Crystal	Space group	System	experiment	Theory	Remark	Result
KYCoBr6	C2	-	-	r2SCAN+U+rVV10 shifted to the HSE06 gap	-	index of refraction for c-polarized light (589 nm) 1.82; n_b(589 nm) 1.85; index of refraction for a-polarized light (589 nm) 1.86
Mg6PdRh2	P-3m1	-	-	DFT-r2SCAN	-	g(E_F) 0.24 per eV per atom
triclinic CuO4W	-	-	bulk modulus = 139 GPa	MS2, Reuss's bound, as under hydrostatic pressure	-	bulk modulus K 73 GPa
Cu4Sc3Zr	P4/mmm	-	-	DFT-r2SCAN	-	plasma frequency 4.40 eV; rms electron group velocity at E_F 4.50 ×10⁵ m/s; electrical resistivity times electron MFP 12.1 ×10⁻¹⁶ Ω m²; ω_p,min 3.89 eV; highest plasma frequency ω_p in any direction 4.63 eV; ρλ product along the best axis 10.7 ×10⁻¹⁶ Ω m²
As2BaSb	C2/m	-	-	DFT-r2SCAN	without LO-TO splitting	top zone-centre optical mode 235 cm⁻¹
GeIrSe	P2_1	evaluated at temperature T = 600 K	-	DFT-r2SCAN	-	third-order force as a percentage of the second-order force for classical thermal displacements 18; Γ_4ph as a percentage of Γ_total for heat-carrying phonons 4; wave-like tunneling share of κ_L in percent 1
C3MoSiTi	P3m1	-	-	PBEsol+SOC	-	calculated band gap 0.00 eV
C14H10ClNO3S	P-1	-	-	r2SCAN+rVV10	-	VB1–VB2 splitting 0.31 eV
RbS4SiYb	P2_12_12_1	-	-	r2SCAN+rVV10	-	magnitude of the Yb spin magnetic moment with spin-orbit coupling 0.66 μ_B
Cu5La5O13	P4/m	-	-	DFT-r2SCAN	-	mean atomic volume 12.2 Å^3/atom
F6K2Pt	P-3m1	-	formation enthalpy = -2055 kJ/mol (at 298 K, by solution calorimetry)	DFT-r2SCAN	-	energy above the ground-state hull 0.0 meV per atom; atomisation energy per atom 3.79 eV/atom; calculated density 4.88 g cm⁻³; ΔE_f with SOC -2.399 eV/atom
X1-O5SiY2	-	-	-	DFT-r2SCAN	-	VB1–VB2 splitting 0.00 eV